r2SCAN+rVV10 run on AlZnBS4 (I-4) finished: bulk modulus = 70 GPa
r2SCAN meta-GGA run on GaFe3 (Immm), uniaxially strained by +1% along [010] finished: volume = 12.3 Å³ per atom [experiment: unstrained GaFe3 (Pm-3m): volume = 12.67 Å³/atom (diffraction)]
HSE06 hybrid DFT run on WTaSe2Te2 (P3m1), +1% (0001) biaxial strain, out-of-plane dimension fixed finished: density of states within about 0.2 eV of the Fermi level = 0.388 states/eV per atom
r2SCAN meta-GGA run on Zn3CaK4F12 (Im-3m) finished: field gradient Vzz (K) = 1.06 ×10²¹ V/m², field gradient's asymmetry (K) = 0.00, quadrupole coupling size (K) = 1.54 MHz, highest NQR line (K) = 0.772 MHz, field gradient Vzz (Ca) = 0.00 ×10²¹ V/m², field gradient Vzz (Zn) = -3.27 ×10²¹ V/m²
r2SCAN meta-GGA run on Pd4K5Rb3S4Se4 (P1) (remark: doubtful) finished: hole mass (harmonic mean over directions) = 1.348 m_e
DFT (PBEsol) run on Ta4SiC2 (Cmcm) finished: density = 13.89 g/cm³, energy above competing phases = 59 meV/atom, states at Fermi level = 0.32 per eV per atom
r2SCAN meta-GGA run on Hf3Zr3GeSb2 (P-62m) finished: states at Fermi level with spin-orbit coupling = 0.34 per eV per atom
r2SCAN+rVV10 with HSE06 band edges run on ordered CdTe0.25Se0.75 (R3m), Se_Te, in the growth limit that most favours this defect (remark: Its formation energy is below zero at every Fermi level, so either the crystal takes up this defect in bulk, or a competing phase that would limit it isn't listed) finished: formation energy with Fermi level in mid gap = -0.13 eV
r2SCAN meta-GGA run on Sr6CdHfB6O18 (R-3) finished: static dielectric constant = 11.9
r2SCAN meta-GGA run on Ba2As2TeO9 (P-1) finished: bulk modulus = 48 GPa
r2SCAN meta-GGA run on Sn2InCu2 (C2/c), 119Sn Mössbauer parameters finished: isomer shift against CaSnO3 or SnO2 (Sn) = 2.30 mm/s, quadrupole splitting (Sn) = -1.50 mm/s, field gradient Vzz (Sn) = 17.9 ×10²¹ V/m², field gradient's asymmetry (Sn) = 0.27
r2SCAN meta-GGA run on HfZr5In4 (P4/mmm) finished: colour CIELAB (L*) = 75, colour CIELAB (a*) = 1, colour CIELAB (b*) = 2, colour CIELAB (C*) = 2
r2SCAN meta-GGA run on ScZrC (P21/c) finished: plasma frequency = 2.77 eV, rms Fermi velocity = 2.67 ×10⁵ m/s, resistivity times mean free path = 18.8 ×10⁻¹⁶ Ω m², lowest plasma frequency = 1.75 eV, highest plasma frequency = 3.17 eV, resistivity times mean free path along best axis = 14.2 ×10⁻¹⁶ Ω m²
r2SCAN+U run on Ni7VO8 (Fm-3m) finished: largest atomic moment = 2.27 μB, magnetisation = 0.39 T, lead of parallel spins over the best other order = -79 meV per magnetic atom
r2SCAN meta-GGA run on A15 Mo3Sn (Pm-3n) finished: unscreened plasma energy of free electrons = 5.39 eV, lowest plasmon = 21.28 eV, sunlight absorbed by an opaque piece = 39 %, daylight through a 10 nm film = 11 %, mean interband ε2 from 800 to 2500 nm = 34
r2SCAN meta-GGA run on Heusler Co2TiAl (Fm-3m) finished: shear modulus = 123 GPa, Young's modulus = 299 GPa
r2SCAN meta-GGA run on V3Mg2O8 (C2/m), biaxial ε_∥ = +1.5%, (001) plane finished: volume = 10.4 Å³ per atom
r2SCAN+U run on PaAlCoO6 (P312) finished: electron mass (in the ab plane) = 9.9 m_e
r2SCAN+rVV10 run on RuTl2Cl6 (I4/mmm) finished: formation energy = -1.07 eV per atom
r2SCAN meta-GGA run on Pd3PtIn4 (R-3m) finished: states at the Fermi level = 0.32 per eV per atom
r2SCAN meta-GGA run on SrVHTeO6 (P21/c), (10-1) surface, ending in O over O (out of VO), Sr (out of SrO), O (out of SrO), Te, V (out of VO), HO and O finished: surface energy = 0.50 J/m²
r2SCAN+U run on TiFe2Ba3O8 (Ama2) finished: bulk over shear modulus = 1.77, longitudinal sound speed = 5.76 km/s, transverse sound speed = 3.27 km/s, mean sound speed = 3.64 km/s, Debye temperature = 445 K, minimum lattice thermal conductivity = 1.2 W/(m K)
r2SCAN+rVV10 run on SbSeF (P3m1) finished: hole mass (in the ab plane) = 1.1 m_e, hole mass (along c) = 0.30 m_e
r2SCAN+U run on lithium manganese arsenate (LiMnAsO4) (Pnma) finished: calculated least direct gap = 2.83 eV
r2SCAN meta-GGA run on Ga4Pt3Ba (P4/mmm) finished: interband ε2 (0.5 eV) = 72, interband ε2 (0.75 eV) = 48, interband ε2 (1 eV) = 29, interband ε2 (1.25 eV) = 28, interband ε2 (1.5 eV) = 21, interband ε2 (2 eV) = 14
r2SCAN meta-GGA run on Al22Mg7O40 (Cm) (remark: signs depend on the cell's orientation) finished: piezoelectric stress coefficient (e31) = -0.02 C/m², piezoelectric stress coefficient (e32) = -0.04 C/m², piezoelectric stress coefficient (e33) = 0.06 C/m², piezoelectric stress coefficient (e35) = -0.03 C/m²
r2SCAN+rVV10 run on Tl2Te3 (C2/c) finished: formation energy = -0.22 eV per atom [experiment: formation enthalpy = -90.2 kJ/mol (at 298 K, by electromotive force measurements)]
r2SCAN meta-GGA run on WMgEuSrO6 (F-43m) finished: formation energy = -3.00 eV per atom
HISS+SOC run on Sc6BiAs2Se3 (C2/m) finished: density of states within about 0.4 eV of the Fermi level = 0.340 states/eV per atom
r2SCAN meta-GGA run on RhSc2B6 (Pbam) finished: states at the Fermi level per eV per atom of its element (Sc 3d) = 0.60, states at the Fermi level per eV per atom of its element (Rh 4d) = 0.66, states at the Fermi level per eV per atom of its element (B 2p) = 0.13
PET-OMat-S (machine-learned potential) run on Au7Pd5Ba (C2), neutral V_Au (next to 7 Au, 1 Ba and 6 Pd), 26-atom cell, chemical potentials of the pure elements finished: formation energy = 0.90 eV
optB86b-vdW run on Sn3Te4 (R-3m) finished: volume = 32.0 Å³ per atom